Formula	Space group	Case	Method	Remark	Result	lab value
Sc2InAlN4	P2/m	-	PET-OMat-S (machine-learned potential)	-	shear modulus (Hill average) 113.4 GPa; Young's modulus (Hill average) 284.7 GPa; Poisson's ratio (Hill average) 0.256; longitudinal speed of sound in a polycrystal 8.038 km/s; transverse speed of sound in a polycrystal 4.606 km/s; elastic Debye temperature 681.4 K	-
I41md TaP(001) on Fd-3m Ge(111)	-	-	r²SCAN+rVV10	-	shortest distance across 2.56 Å	-
Cu2Ni3Co	P2/m, monoclinic	-	DFT (PBEsol)	-	net moment 0.50 μB per atom	-
AlNiGd3O7 (11-20) surface	P6_3, hexagonal	-	the study of adsorption in HSE06 (starting from r²SCAN's structures)	-	adsorption energy of C by HSE06 5.24 eV; adsorption energy of H2O by HSE06 -1.29 eV; adsorption energy of C less that of H2O by HSE06 6.53 eV	-
VO	Pmmn, orthorhombic	at 600 kelvin	r²SCAN+U	-	median free path (heat carriers) 30 nm; median speed (heat carriers) 3.6 km/s; median lifetime (heat carriers) 6.5 ps	-
TiAlCsO4	Imm2, orthorhombic	-	r²SCAN+SOC	-	valence spin splitting 0.00 meV; conduction spin splitting 0.00 meV	-
Y3Ti4O12	Pnma	-	r²SCAN+U	-	energy of formation -3.61 eV per atom	-
phenacite-type Ge3N4	-	pressure: 15 GPa	DFT (PBEsol)	-	lowest optical phonon at the zone centre (negative if imaginary) 48.83 cm⁻¹; mean electronic relative permittivity 4.933; long-wavelength refractive index (mean over directions) 2.221; birefringence (extraordinary less ordinary index) 0.029	Ge3N4 (Fd-3m) at ambient pressure: refractive index 2.4 (Brillouin scattering combined with laser ultrasonics)
Fe8Mo3Ta	P3m1, trigonal	-	DFT (r2SCAN)	-	sizes of spin moments (with spin-orbit coupling, Ta) 0.24 μB; sizes of spin moments (with spin-orbit coupling, Fe) 2.66 μB; net spin moment (with spin-orbit coupling) 20.84 μB per formula unit	-
W3Se5Te	Cm, monoclinic	-	PET-OMat-S+D3(BJ) (machine-learned potential)	-	shear modulus (Hill average) 32.54 GPa; Young's modulus (Hill average) 81.12 GPa; highest zone-centre vibration of the computed cell 293.7 cm⁻¹; Poisson's ratio (Hill average) 0.246	-
ZnLaAsN	R3m, rhombohedral	-	DFT (r2SCAN)	-	elastic constant (C11) 112 GPa; elastic constant (C12) 85.4 GPa; elastic constant (C13) 59.0 GPa; elastic constant (C33) 85.1 GPa; elastic constant (C44) 36.9 GPa; elastic constant (C14) 1.4 GPa	-
AgFe2Hf3	P4/mmm, tetragonal	-	DFT (r2SCAN)	-	plasma frequency 3.67 eV; rms Fermi velocity 4.23 ×10⁵ m/s; resistivity times mean free path 16.4 ×10⁻¹⁶ Ω m²; lowest plasma frequency 1.31 eV; highest plasma frequency 4.40 eV; resistivity times mean free path along best axis 11.6 ×10⁻¹⁶ Ω m²	-
Cu3NaTe2	R3m, rhombohedral	-	r²SCAN+rVV10	-	energy of formation -0.28 eV per atom	-
Al3Zn2Sr3	Cmcm, orthorhombic	-	DFT (r2SCAN)	-	nearest neighbours (Zn–Al) 2.58 Å; nearest neighbours (Sr–Zn) 3.27 Å; nearest neighbours (Sr–Al) 3.28 Å	-
CoTe2 bilayer	-	-	r²SCAN+rVV10	this method failed a lab check: work of separation	work of separation 0.773 J/m²	-
VBiO3F	P2_1/c, monoclinic	-	r²SCAN+U	-	electron mass (at 2° from c) 4.7 m_e; electron mass (at 2° from the normal to the bc plane) 6.5 m_e; electron mass (along b) 8.0 m_e	-
Hf2S	P63/mmc	-	AM05	-	lowest optical phonon at the zone centre (negative if imaginary) 75.24 cm⁻¹	-
Y4P3 (01-15) surface	R-3m, rhombohedral	-	DFT (r2SCAN)	-	work function 3.12 eV	-
C14H18Cl4	P2_1/c, monoclinic	-	r²SCAN+rVV10 shifted to the HSE06 gap	-	refractive index at long wavelengths 1.71; electronic permittivity 2.94; refractive index at 589 nm 1.74; birefringence at long wavelengths 0.070; birefringence at 589 nm 0.081; Abbe number 36	-
beta-BaB2O4	-	-	r²SCAN+rVV10	-	density 3.92 g/cm³; energy above competing phases 23 meV/atom; cohesive energy 6.67 eV/atom	density 3.849 g/cm³ (β)
Ag3MgBa	P6_3/mmc, hexagonal	-	DFT (r2SCAN)	-	energy of formation -0.16 eV per atom	-
AlFeCu2O4	P2/c, monoclinic	-	r²SCAN+U	-	highest vibration at Γ, without the longitudinal shift 727 cm⁻¹; share of the strongest infrared line in the strength of all 27 %; strength of the strongest infrared line 1362 km/mol per formula unit; strength per volume of all the infrared lines 59.44 km/mol per Å³; frequency of the strongest infrared line 645 cm⁻¹	-
D023 Al3Zr	I4/mmm, tetragonal	structure relaxed at the r²SCAN level	RPA	-	cohesive energy 4.42 eV per atom	-
amorphous O60Ga40	-	interstitial Ag (Ag(i)), site-averaged	hybrid DFT (HSE06)	this method missed its lab check; a learned potential made the glass	vertical level above valence band (charge +2 to +1) 2.33 eV; vertical level below conduction band (charge +2 to +1) 1.42 eV	-
sulvanite NbCu3Te4	-	-	r²SCAN+rVV10	-	density 6.38 g/cm³; energy above competing phases -80 meV/atom; cohesive energy 3.95 eV/atom	-
Be2Ni	Fd-3m, cubic	-	DFT (r2SCAN)	-	density 5.12 g/cm³; energy above competing phases 53 meV/atom; cohesive energy 4.38 eV/atom; states at Fermi level 0.61 per eV per atom	-
CoTa2 (101) surface	I4/mcm, tetragonal	Ta-terminated, with Co beneath	DFT (r2SCAN)	-	surface energy 3.02 J/m²	-
Ta2CrSe2S4	R3m, rhombohedral	-	r²SCAN+rVV10	-	band centre from the Fermi level (filled shells, S 3p) -3.36 eV	-
Co2TbB2 (103) surface	I4/mmm, tetragonal	Co-terminated, with TbB2 beneath	DFT (r2SCAN)	-	tensile surface stress averaged over directions 1.4 N/m	-
Cr (110) on HfSiO4 (100)	-	-	r²SCAN+rVV10 with HSE06 band edges	-	electron barrier 2.41 eV	-
orthorhombic W3Y2O12	Pbcn, orthorhombic	O vacancy defect (Vac(O)), on the 8d position, fractional coordinates 0.24, 0.18, 0.48	r²SCAN with HSE06 band edges	-	unpaired electrons (charge +2) 0.00; unpaired electrons (charge 0) 0.00; unpaired electrons (charge -1) 1	-
Mo15N16	Cm, monoclinic	-	DFT (r2SCAN)	-	energy of formation -0.50 eV per atom	-